Computed values

Crystal	Space group	Case	Method	Remark	Result	experiment
SiSe	Cmc2₁, #36	-	DD-RSH-CAM with spin-orbit coupling	-	calculated excess of the least direct gap over the band gap by DD-RSH-CAM 0.14 eV	-
Fe₃Sn₇	Im-3m, #229	neutral Fe vacancy defect, 40-atom simulation cell, Sn-rich chemical potentials	hybrid DFT (HSE06)	doubtful: it includes the strain energy of another functional's geometry	formation energy 0.33 eV	-
WCrCo2	P4/mmm	-	DFT (r2SCAN)	-	resistivity times mean free path along worst axis 10.8 ×10⁻¹⁶ Ω m²	-
RbFeO₆I	P312, #149	under an applied pressure of 5 GPa	BLYP	-	magnetic moment 0.22 μB per atom	-
Gd₂Mo₂C₃	C2/m, #12	-	DFT (r2SCAN)	-	interband ε2 (3 eV) 9.8; interband ε2 (5 eV) 10	-
Nb₂IrRh	P4/mmm, #123	neutral H interstitial defect, 32-atom supercell, elemental reference states	DFT (PBEsol)	-	formation energy -0.14 eV	-
Pb6CdTeO10	C2221	(011) surface, ending in 2 Pb (out of Pb2O2) over 2 O (out of Pb2O2) and PbO, from the bulk band edges	DFT (r2SCAN)	-	surface electron affinity 2.94 eV	-
rhombohedral perovskite LaAlO₃	-	-	rVV10	-	bulk modulus 183 GPa	bulk modulus = 195.8 GPa (average of Carpenter et al.'s measured elastic constants)
Eu2MgIrO6	P21/c	-	DFT (r2SCAN)	-	calculated band gap 0.00 eV	-
DyPdGa	Pnma	-	DFT (r2SCAN)	-	reflectance (450 nm) 42 %; reflectance (550 nm) 52 %; reflectance (633 nm) 61 %; reflectance (650 nm) 62 %	-
Sr₂Cu₂TeSeF₂	P4mm, #99	-	DFT (r2SCAN)	-	formation energy -2.18 eV per atom	-
ZnGeN2	P21/c	-	DFT (r2SCAN)	-	electron effective mass 0.21 electron masses	-